{"compound": "Al5PSb4", "space_group": "I-4", "method": "HSE06", "theoretical lowest direct bandgap [eV]": 2.159}
{"compound": "orthorhombic Rb₂PdF₃Br", "space_group": "Amm2", "method": "r²SCAN", "theoretical lowest direct bandgap [eV]": 1.683}
{"compound": "monoclinic SnTeSe₄", "space_group": "C2/m", "method": "HSE06+D3(BJ)", "theoretical lowest direct bandgap [eV]": 0.853, "mh* (harmonic average over directions) [m0]": 0.336}
{"compound": "trigonal Pb₃Hf₂SnO₉", "space_group": "P3m1", "method": "mBJ", "theoretical lowest direct bandgap [eV]": 4.169}
{"compound": "trigonal bismuth triselenide (Bi₂Se₃)", "space_group": "P31c", "system": "+2% biaxial strain parallel to (101̄0)", "method": "revM06", "theoretical lowest direct bandgap [eV]": 2.703, "measured": "unstrained Bi2Se3 (trigonal layered, R-3m): band gap 0.2 eV (optical measurement)"}
{"compound": "monoclinic NaHO", "space_group": "P21/m", "method": "r²SCAN", "theoretical lowest direct bandgap [eV]": 3.696}
{"compound": "tetragonal Ga₄AlP₄As", "space_group": "I4̄m2", "method": "HSE06", "theoretical lowest direct bandgap [eV]": 2.111, "mh* (harmonic average over directions) [m0]": 0.260}
{"compound": "rhombohedral CsRbK₂BeAs₂", "space_group": "R3m", "method": "B1WC", "theoretical lowest direct bandgap [eV]": 1.709}
{"compound": "tetragonal HgPbS₂", "space_group": "P4̄m2", "system": "pressure: 1 GPa", "method": "AM05", "theoretical lowest direct bandgap [eV]": 1.011}
{"compound": "orthorhombic HgGePAs", "space_group": "I2₁2₁2₁", "method": "M06-SX", "theoretical lowest direct bandgap [eV]": 0.374}
{"compound": "monoclinic silicon(IV) oxide (SiO₂)", "space_group": "Cc", "system": "shear strain of +4.5% between the [010] and [001] directions", "method": "LDA", "theoretical lowest direct bandgap [eV]": 5.446, "measured": "unstrained SiO2 (P42/mnm): optical gap 8.75 eV (single crystal, 290 K, optical absorption threshold)"}
{"compound": "trigonal hafnium tungstate (HfW₂O₈)", "space_group": "P3̄m1", "system": "+1.6% biaxial strain parallel to (0001), zero out-of-plane strain", "method": "HSE06+D3", "theoretical lowest direct bandgap [eV]": 5.333, "strain energy per atom [meV atom⁻¹]": 4.091, "direction-averaged in-plane stress σip (positive for tension) [GPa]": 2.722}
{"compound": "wurtzite GaAs", "space_group": "P63mc", "method": "N12", "theoretical lowest direct bandgap [eV]": 0.494, "measured": "GaAs (zincblende, F-43m): band gap 1.43 eV"}
{"compound": "triclinic C₁₂H₁₀Cl₂HgN₂O₄", "space_group": "P1̄", "system": "-4.5% biaxial strain parallel to (001)", "method": "SCAN", "theoretical lowest direct bandgap [eV]": 2.728}
{"compound": "tetragonal Mg₅Se₄Te", "space_group": "I4/m", "method": "HSE06", "theoretical lowest direct bandgap [eV]": 2.447, "mh* (harmonic average over directions) [m0]": 0.369}
{"compound": "indium mononitride (InN)", "system": "shear strain of +4.5% between the [11̄00] and [0001] directions", "method": "HSE06", "theoretical lowest direct bandgap [eV]": 0.647, "strain energy per atom [meV atom⁻¹]": 5.484, "τ_shear [GPa]": 2.634, "measured": "unstrained InN (P63mc): band gap 0.67 eV"}
{"compound": "orthorhombic GaAl₂P₃", "space_group": "Imm2", "system": "+2% biaxial strain parallel to (001)", "method": "RS-DDH", "theoretical lowest direct bandgap [eV]": 2.598}
{"compound": "rhombohedral Ba₂BN₂H", "space_group": "R3̄m", "method": "M06-SX", "theoretical lowest direct bandgap [eV]": 4.044}
{"compound": "ZnHfF6", "space_group": "Fm-3m", "method": "WC", "theoretical lowest direct bandgap [eV]": 6.889}
{"compound": "trigonal HfSnSe₄", "space_group": "P3̄m1", "system": "-1% biaxial strain parallel to (0001)", "method": "PBE0", "theoretical lowest direct bandgap [eV]": 2.424}
{"compound": "tetragonal LaGa₆AlN₈", "space_group": "P4̄2m", "method": "r²SCAN", "theoretical lowest direct bandgap [eV]": 2.166}
{"compound": "trigonal GaAl₃B₂N₆", "space_group": "P3m1", "system": "pressure: 10 GPa", "method": "PBE0", "theoretical lowest direct bandgap [eV]": 6.053}
{"compound": "trigonal silicon(IV) selenide (SiSe₂)", "space_group": "P3̄m1", "method": "r2SCAN+D3(BJ)", "theoretical lowest direct bandgap [eV]": 1.477}
{"compound": "tetragonal AuAlS₂", "space_group": "I4̄2d", "method": "HSE06", "theoretical lowest direct bandgap [eV]": 1.934, "mh* (harmonic average over directions) [m0]": 0.778}
{"compound": "trigonal InGaN₂", "space_group": "P3m1", "system": "pressure: 6 GPa", "method": "GLLB-SC", "theoretical lowest direct bandgap [eV]": 1.205, "measured": "In0.5Ga0.5N (alloy, wurtzite, P63mc): band gap 1.75 eV (film, 295 K, optical absorption)"}
{"compound": "lithium fluoride (LiF)", "method": "DD-r2SCANH", "theoretical lowest direct bandgap [eV]": 15.54, "measured": "band gap 14.2 eV"}
{"compound": "CuC2N3", "space_group": "Cmcm", "system": "+1% uniaxial strain along [001]", "method": "r2SCAN+D3(BJ)", "theoretical lowest direct bandgap [eV]": 2.424}
{"compound": "tetragonal cadmium silicon diphosphide (CdSiP₂)", "space_group": "I4̄2d", "method": "HSE06", "theoretical lowest direct bandgap [eV]": 2.015, "measured": "smallest direct gap 2.65 eV (chalcopyrite, 293 K, thermoreflectance)"}
{"compound": "rhombohedral PbSnSeTe", "space_group": "R3m", "method": "revPBE0", "theoretical lowest direct bandgap [eV]": 0.886}
{"compound": "RbLi2F3", "space_group": "I4/mmm", "method": "WC", "theoretical lowest direct bandgap [eV]": 7.191}
{"compound": "rhombohedral In₄AlN₅", "space_group": "R3m", "system": "[11̄00] axis strained by -4.5%, remaining dimensions unchanged", "method": "HSE06", "theoretical lowest direct bandgap [eV]": 0.966, "strain energy per atom [meV atom⁻¹]": 24.21, "tension-positive uniaxial stress [GPa]": -12.14}
{"compound": "rhombohedral Pb₄SSe₂Te(112̄0) slab", "space_group": "R3m", "system": "6.5 Å thick layer", "method": "HSE03", "theoretical lowest direct bandgap [eV]": 1.193}